tetragonal Mg₃₀MnO₃₂V (P4/mmm) by r2SCAN+U shifted to the HSE06 gap -> ordinary index n_o at 589 nm (E ⊥ c) 1.74, RI at 589 nm (along c) 1.75
trigonal FeGa₂Rh₃ (P-3m1) by DFT (r2SCAN) -> interband contribution to ε_2 at 0.5 eV 24, interband contribution to ε_2 at 0.75 eV 27, interband contribution to ε_2 at 1 eV 23, interband contribution to ε_2 at 1.25 eV 18, interband contribution to ε_2 at 1.5 eV 17, interband contribution to ε_2 at 2 eV 21
triclinic MoO₆SiV₂ (P1) by r2SCAN+U -> electron effective mass m* 5.40 m0
tetragonal As₂BaFeMn (I-4m2) by DFT (r2SCAN) -> d(log moment)/d(log volume) 0.45, inverse volume compressibility 53.4 GPa
Gd3Nb0.7Sb0.3O7 (Cmcm), random alloy by hybrid DFT (HSE06) (remark: The cell didn't keep the structure that is given, since the atoms of one kind of site moved 0.22 Å together, so its values are those of a distorted form) -> theoretical bandgap 4.52 eV
trigonal Al₄CuRh (P3m1) by MS-B86bl -> mean atomic volume 14.9 Å3/atom
trigonal AgO₆PdTe (P-31c) by DFT (r2SCAN) -> density 6.60 g/cm3, ΔE vs. competing phases 4 meV atom⁻¹, cohesive energy E_c 3.56 eV per atom, total DOS at the Fermi energy 0.32 per eV per atom
(001)-oriented monoclinic Cl₆Cu₂Ga₂Hg₃S₂ surface (C2/c) by DFT (r2SCAN) -> γ_surf 0.12 J m-2
monoclinic ordered Rb₁.₅K₀.₅O₃ (C2/c) by DFT (r2SCAN) -> saturation magnetic polarisation J_s 0.12 T, spin polarization at the Fermi level -100 %
BaCaMg2Ni (P4/mmm) by DFT (r2SCAN) -> interband contribution to ε_2 at 0.5 eV 32, interband contribution to ε_2 at 0.75 eV 21, interband contribution to ε_2 at 1 eV 17, interband contribution to ε_2 at 1.25 eV 14, interband contribution to ε_2 at 1.5 eV 14, interband contribution to ε_2 at 2 eV 15
trigonal Ba₃Ge₆N₂O₁₂ (P-3), holes by HSE06 + spin-orbit coupling -> Seebeck coefficient S at T = 300 K and doping concentration 1e+18 cm⁻³ 701 μV K⁻¹, Seebeck coefficient S at T = 300 K and doping concentration 1e+19 cm⁻³ 503 μV K⁻¹, Seebeck coefficient S at T = 300 K and doping concentration 1e+20 cm⁻³ 310 μV K⁻¹, Seebeck coefficient S at T = 300 K and doping concentration 1e+21 cm⁻³ 134 μV K⁻¹
chalcopyrite MgGeAs₂(100)/cubic Ge(100) heterostructure, lattice match 2 by r2SCAN+rVV10 (remark: this method missed its lab check) -> band offset VBM(MgGeAs₂) − VBM(Ge) -0.36 eV, band offset CBM(MgGeAs₂) − CBM(Ge) 0.49 eV
tetragonal La₄N₇NiTi₂ (I4mm) by r2SCAN+DMFT at 600 K with a fixed double counting -> magnetic-ion contribution to the states at the poorer edge of the DMFT gap (0 if there is no gap or a wide band sets it) 0.00 %
triclinic Au₄Br₃ISe₄ (P1) by DFT (r2SCAN) (remark: without LO-TO splitting) -> highest Γ-point phonon frequency 248 cm⁻¹
trigonal Al₂C₂Y (P-3m1) by DFT (r2SCAN) -> density 4.33 g/cm3, ΔE vs. competing phases 38 meV atom⁻¹, cohesive energy E_c 5.73 eV per atom, total DOS at the Fermi energy 0.19 per eV per atom
cubic magnesium silicide (Mg₂Si) (Fm-3m) by DFT (r2SCAN) -> formation energy -0.20 eV per atom; vs experiment: formation enthalpy -67 kJ/mol
As2SeS2 (P21/c), Sn on As's site, site 4e at 0.29 0.67 0.98 by r2SCAN+rVV10 with HSE06 band edges -> 0–0 transition energy for electron capture starting from charge state 0 1.04 eV, lattice relaxation energy for electron capture by the 0 charge state 0.25 eV, average vibrational quantum for electron capture by a centre of charge 0 28 meV, lower bound on the Huang–Rhys factor S for electron capture in charge state 0 8.9, classical activation energy for non-radiative electron capture by a centre of charge 0 0.64 eV, luminescence band maximum for radiative capture of an electron by the defect with charge 0 0.79 eV
tetragonal InRh₂Ti₂ (P4/mbm) by DFT (r2SCAN) -> mean atomic volume 16.3 Å3/atom
Mg3PtGa3Si2 (P-62m) by DFT (r2SCAN) -> plasma frequency 4.48 eV, r.m.s. Fermi speed 8.75 ×10⁵ m/s, ρ_0 × λ 22.5 ×10⁻¹⁶ Ω m², ħω_p,min 4.03 eV, maximum Drude plasma frequency 5.26 eV, product of bulk resistivity and mean free path (ρ_0λ) along the optimal axis 17.7 ×10⁻¹⁶ Ω m²
Mn4AuSiC2 (P-6m2) by DFT (r2SCAN) -> abs(m_spin) on C (SOC) 0.26 μB
Co₀.₅Fe₀.₂₅Si₀.₂₅ glass by DFT (r2SCAN) (remark: a learned potential made the glass; some cells are partly ordered) -> c_v (harmonic, 500 K) 0.474 J/(g K), c_v (harmonic, 600 K) 0.480 J/(g K)
monoclinic InLaN₈Sc₆ (C2/m) by PET-OMat-S+D3(BJ) (machine-learned potential) -> bulk modulus B_0 179 GPa
hexagonal AuB₂ (P6/mmm) by DFT (r2SCAN) -> formation energy 0.70 eV per atom
tetragonal ordered SnSb₀.₈As₀.₂ (I4/mmm) by r2SCAN+rVV10 -> minimum tin–arsenic bond distance d_min 2.84 Å, minimum tin–antimony bond distance d_min 3.00 Å
orthorhombic B₄S₇Sr (Pmn2₁) by DFT (r2SCAN) -> static relative permittivity 10.8
14H-silicon carbide (P3m1) by DFT (r2SCAN) -> largest longitudinal piezoelectric stress constant 0.03 C/m², max. longitudinal piezo coefficient d 0.1 pC/N, max. shear d coefficient 0.2 pC/N, magnitude of the piezoelectric charge constant under hydrostatic pressure 0.0 pC/N, piezoelectric voltage constant g_33 maximized over crystal orientation 0.8 mV m/N, maximum k_t² 0.0 %
K8Tl3Nb2O6F9 (I4/mmm) by DFT (r2SCAN) -> theoretical bandgap 1.98 eV
cubic GaNiRh₂ (Fm-3m) by DFT (r2SCAN) -> saturation magnetic polarisation J_s 0.47 T, spin polarization at the Fermi level -82 %
tetragonal ordered Mg₀.₂Cd₀.₈Se (I-4) by r2SCAN+rVV10 and r2SCAN (remark: signs depend on the cell's orientation) -> e14 component of the piezoelectric stress tensor 0.18 C/m², e15 component of the piezoelectric stress tensor 0.13 C/m², e31 component of the piezoelectric stress tensor 0.14 C/m², e36 component of the piezoelectric stress tensor 0.18 C/m²
alpha-thallium by vdW-DF3-opt2 -> lattice parameter along the a axis 3.518 Å, cell length c 5.562 Å; vs experiment: a = 3.46, c = 5.52 Å (hcp, 298 K)
rhombohedral AsSbSe₂Te (R3m) by r2SCAN+rVV10 -> formation energy -0.12 eV per atom
(001)-oriented rocksalt indium monoselenide surface (Fm-3m), 17.4 Å film by HSE12s -> vacuum work function 4.25 eV; vs experiment: InSe (R3m): work function 4.5 eV ((001) face, XPS secondary-electron cutoff)